DFT results

compound, symmetry, system, theory, result, lab value
hexagonal KYPd2P2, "P63/mmc, No. 194", -, "a learned potential, harmonic, at constant volume, on a structure that the potential relaxed and DFT didn't", harmonic phonon heat capacity at 298 K calculated with a machine-learned potential 139.8 J/(mol K), -
2H delafossite AgInO2, -, -, PET-OMAD-S (machine-learned potential), S at 298.15 K 109.24 J/(mol K), -
tetragonal LaAuSb2, "P4/nmm, No. 129", -, DFT-PBEsol, lowest optical phonon frequency at Γ (imaginary shown as negative) 38.73 cm⁻¹; average linear thermal expansion coefficient at room temperature 14.86 10⁻⁶/K; Grüneisen constant γ at room temperature 2.041; isobaric heat capacity at room temperature 101.28 J/(mol K); S at 298.15 K 187.92 J/(mol K), -
monoclinic CsHoF4, "C2/m, No. 12", -, "r2SCAN+rVV10, harmonic, at constant volume", r2SCAN harmonic phonon heat capacity at 298 K 133.8 J/(mol K), -
rhombohedral BaPb(BO3)2, "R-3, No. 148", -, "r2SCAN, quasi-harmonic to first order, at constant pressure", heat capacity at constant pressure at room temperature (r2SCAN) 168 J/(mol K), -
chalcopyrite LiGaTe2, -, -, PET-OMAD-S (machine-learned potential), average linear thermal expansion coefficient at room temperature 16.65 10⁻⁶/K; Grüneisen constant γ at room temperature 1.053; isobaric heat capacity at room temperature 94.40 J/(mol K); S at 298.15 K 154.08 J/(mol K), "linear thermal expansion coefficient = 9.8 10⁻⁶/K (chalcopyrite, 303 to 563 K, variable-temperature powder XRD)"
orthorhombic LiCm2HO3, "Immm, No. 71", -, "PBEsol, harmonic", "vibrational entropy at 298 K (PBEsol) 2.61 k_B per atom; lowest phonon frequency at cell-doubling q-points (PBEsol, negative if imaginary) 50 cm⁻¹; highest zone-centre vibrational frequency in PBEsol neglecting LO–TO splitting 1492 cm⁻¹; mean vibrational frequency calculated with the PBEsol functional 399 cm⁻¹; PBEsol zero-point energy 74.2 meV atom⁻¹; ratio of upper to lower edge frequency of the lowest phonon band gap (PBEsol, 1 if no gap) 1.12", -
hexagonal Li3Sc3Ge2As, "P-62m, No. 189", element: As, "PBEsol, harmonic, at constant volume", vibrational heat capacity at 298 K from PBEsol harmonic phonon calculations 197.1 J/(mol K), -
Nb, -, -, PET-OMAD-S (machine-learned potential), average linear thermal expansion coefficient at room temperature 8.320 10⁻⁶/K; Grüneisen constant γ at room temperature 1.619; isobaric heat capacity at room temperature 24.30 J/(mol K); S at 298.15 K 37.39 J/(mol K), "linear thermal expansion coefficient = 7.3 10⁻⁶/K (298 K, CRC Handbook value), Grüneisen parameter = 1.7, heat capacity = 25.4 J/(mol K) (273 to 373 K, mean over 0-100 C), standard entropy = 36.4 J/(mol K) (bcc, 298.15 K)"
hexagonal YZrO2N, "P63cm, No. 185", -, "r2SCAN, harmonic, at constant volume", r2SCAN harmonic phonon heat capacity at 298 K 97.0 J/(mol K), -
tetragonal PrPd2Hg6Bi, "I4/mmm, No. 139", -, "a learned potential, quasi-harmonic to first order, at constant pressure, on a structure that the potential relaxed and DFT didn't", constant-pressure heat capacity at room temperature from a machine-learning potential 253 J/(mol K), -
PbThF8, P-4, -, "PET-MAD, harmonic (on a structure that the potential relaxed and DFT didn't)", upper edge divided by lower edge of the lowest-frequency gap in the phonon spectrum computed with a machine-learning force field (1 without a gap) 1; zero-point energy from a machine-learned potential 46.3 meV atom⁻¹; MLIP vibrational entropy S_vib at 298 K 258 J/(mol K); harmonic phonon heat capacity at 298 K calculated with a machine-learned potential 217 J/(mol K), -
Th3Ni3Sb4, I-43d, element: Sb, "r2SCAN, harmonic", ratio of upper to lower edge energy of the lowest-energy phonon gap with the r2SCAN meta-GGA (taken as 1 if gapless) 1.04; zero-point energy (r2SCAN) 23.7 meV atom⁻¹; DFT (r2SCAN) vibrational entropy at T = 298 K 389 J/(mol K); Sb phonon band center from r2SCAN 134 cm⁻¹; average force constant of the Sb atoms from the r2SCAN meta-GGA 137 N/m; single-axis r.m.s. atomic displacement √⟨u²⟩ of Sb at T = 0 K (r2SCAN meta-GGA) 0.0338 Å, -
Ho2TcIn, Fm-3m, -, "a learned potential, quasi-harmonic to first order, at constant pressure, on a structure that the potential relaxed and DFT didn't", constant-pressure heat capacity at room temperature from a machine-learning potential 98.8 J/(mol K), -
rock-salt SnTe, "Fm-3m, No. 225", -, PET-OMAD-S (machine-learned potential), average linear thermal expansion coefficient at room temperature 15.81 10⁻⁶/K; Grüneisen constant γ at room temperature 1.562; isobaric heat capacity at room temperature 50.30 J/(mol K); S at 298.15 K 99.94 J/(mol K), "linear thermal expansion coefficient = 21 10⁻⁶/K (cubic, 270 K), heat capacity = 51.5 J/(mol K) (298.15 K), standard entropy = 98.7 J/(mol K) (298 K)"
trigonal SrGaGeH, "P3m1, No. 156", -, PET-OMAD-S (machine-learned potential), lowest optical phonon frequency at Γ (imaginary shown as negative) 112.6 cm⁻¹; average linear thermal expansion coefficient at room temperature 20.52 10⁻⁶/K; CTE perpendicular to c at room temperature 6.491 10⁻⁶/K; c-axis coefficient of thermal expansion (CTE) at room temperature 48.58 10⁻⁶/K; Grüneisen constant γ at room temperature 1.612; isobaric heat capacity at room temperature 80.16 J/(mol K), -
hexagonal ErIrSn, "P-62m, No. 189", -, "PBEsol, harmonic, at constant volume", vibrational heat capacity at 298 K from PBEsol harmonic phonon calculations 72.6 J/(mol K), -
AlB2-type VB2, P6/mmm, at 10 GPa, PET-OMAD-S (machine-learned potential), S at 298.15 K 29.835 J/(mol K), VB2 (P6/mmm) at ambient pressure: standard entropy = 30.12 J/(mol K) (298.15 K)
Ba2Mg4SbAs3, Cm, -, DFT-PBEsol, average linear thermal expansion coefficient at room temperature 12.89 10⁻⁶/K; Grüneisen constant γ at room temperature 1.257; isobaric heat capacity at room temperature 239.6 J/(mol K); S at 298.15 K 358.2 J/(mol K), -
orthorhombic TmRuGe, "Pnma, No. 62", -, "PBEsol, harmonic, at constant volume", vibrational heat capacity at 298 K from PBEsol harmonic phonon calculations 71.4 J/(mol K), -
orthorhombic ZnBrCl, "Pna21, No. 33", -, "PBEsol, harmonic", "ratio of upper to lower edge frequency of the lowest phonon band gap (PBEsol, 1 if no gap) 1.49; PBEsol zero-point energy 26.2 meV atom⁻¹; vibrational entropy at 298 K (PBEsol) 125.7 J/(mol K)", -
orthorhombic BiIrWO6, "Pna21, No. 33", -, "a learned potential, harmonic, at constant volume, on a structure that the potential relaxed and DFT didn't", harmonic phonon heat capacity at 298 K calculated with a machine-learned potential 170.1 J/(mol K), -
goethite (FeO(OH)), -, -, "harmonic phonons (r2SCAN+U, with PBEsol+U's Born charges)", "ratio of upper to lower edge of the lowest phonon band gap (r2SCAN+U, 1 if no gap) 1.23; zero-point vibrational energy (ZPVE) calculated with r2SCAN+U 130.1 meV atom⁻¹; vibrational entropy at 298 K (r2SCAN+U) 53.2 J/(mol K); CV at 298 K (harmonic, r²SCAN+U) 62.0 J/(mol K)", "standard entropy = 60.38 J/(mol K) (goethite, 298.15 K), heat capacity = 73.88 J/(mol K) (powder, 296 K, Debye-Einstein fit to the calorimetric data of Majzlan et al.)"
orthorhombic CsYMgTe3, "Cmcm, No. 63", element: Cs, "PBEsol, harmonic", "ratio of upper to lower edge frequency of the lowest phonon band gap (PBEsol, 1 if no gap) 1.36; PBEsol zero-point energy 20.7 meV atom⁻¹; vibrational entropy at 298 K (PBEsol) 276.0 J/(mol K); average Cs vibrational frequency (PBEsol) 47 cm⁻¹; Cs-sublattice mean force constant with the PBEsol functional 19 N/m; DFT-PBEsol per-axis ⟨u²⟩^(1/2) of Cs at T = 0 K 0.0545 Å", -